DFT results

formula & space group & system & functional & remark & result & measured \\
\hline
CuS & P63mc & - & r²SCAN & - & plasma frequency 5.05 eV; rms Fermi velocity 4.71 ×10⁵ m/s; resistivity times mean free path 9.23 ×10⁻¹⁶ Ω m²; lowest plasma frequency 5.04 eV; highest plasma frequency 5.06 eV; resistivity times mean free path along best axis 9.05 ×10⁻¹⁶ Ω m² & CuS (P63/mmc): plasma energy = 4.5 eV (nanostructure, Drude fit) \\
CH4N2O & Pnma & - & HSE06+D3 & - & volume 8 Å³/atom & - \\
GaZnN₂ & P4̄m2 & - & PET-OMAD-S (machine-learned potential) & - & highest zone-centre vibration of the computed cell 638.0 cm⁻¹ & - \\
MnCo & Pm-3m & - & r²SCAN & - & elastic constant (C11) 325 GPa; elastic constant (C12) 146 GPa; elastic constant (C44) 144 GPa & - \\
CaCs₂ClI₃ & Immm & - & MACE-MPA-0 (machine-learned potential) & - & volume 48 Å³/atom & - \\
Sb₃Ga₂N₄As & R3m & in the In₃Ga₂N₄As lattice & r²SCAN & - & mean distance to the nearest neighbour 2.090 Å; mean distance from the Sb site to its first shell of neighbours 2.185 Å & - \\
AlFe₂Mn & F4̄3m & - & PBEsol & not the ground state & density of states within about 0.2 eV of the Fermi level 1.091 states/eV per atom; mean Fermi velocity 1.812 10⁵ m/s; spin polarisation near the Fermi level -37.83 %; shear modulus (Hill average) 45.70 GPa; Young's modulus (Hill average) 123.2 GPa; elastic constant C11 141.3 GPa & - \\
TiK₂Br₄I₂ & C2/m & at 6 GPa & SCAN & - & onset of strong absorption (10 per μm) 1.508 eV; reflectance at 589 nm 25.12 %; refractive index at 589 nm 2.357; extinction coefficient at 589 nm 1.150; refractive index at 193 nm 1.937; extinction coefficient at 193 nm 0.369 & - \\
Ag2Au4Sn3 & C2/m & - & r²SCAN & - & reflectance (450 nm) 63 %; reflectance (550 nm) 65 %; reflectance (633 nm) 69 %; reflectance (650 nm) 70 % & - \\
OsNa₃O₄ & P2/c & - & r²SCAN shifted to the HSE06 gap & - & refractive index at long wavelengths 2.06; electronic permittivity 4.26; refractive index at 589 nm 2.22; birefringence at long wavelengths 0.211; birefringence at 589 nm 0.335; Abbe number 5.6 & - \\
Hf₂SiO₆ & P312 & - & r²SCAN & - & formation energy -3.3 eV/atom & - \\
CaBe2N2 & I4/mcm & at 300 K & r²SCAN & - & median speed (heat carriers along the worst direction) 2.6 km/s; median lifetime (heat carriers along the worst direction) 3.3 ps & - \\
Pt₂BaGe₂ & Cmcm & - & r²SCAN & metallic, and in good metals electrons carry most of the heat & bulk over shear modulus 2.55; longitudinal sound speed 3.18 km/s; transverse sound speed 1.61 km/s; mean sound speed 1.81 km/s; Debye temperature 189 K; minimum lattice thermal conductivity 0.44 W/(m K) & - \\
Al₂Cu₅Ni & P4/mmm & - & r²SCAN & - & states at the Fermi level 0.37 per eV per atom & - \\
CuLa₃SiSe₇ & P6₃ & - & r²SCAN+rVV10 & - & hole mass (in the ab plane) 1.3 m_e; hole mass (along c) 5.0 m_e & - \\
Pt₂Nd₂O₇ & Fd3̄m & at T = 300 K & r²SCAN & - & frequency below which heat is carried (50%) 47 cm-1; frequency below which heat is carried (90%) 153 cm-1 & - \\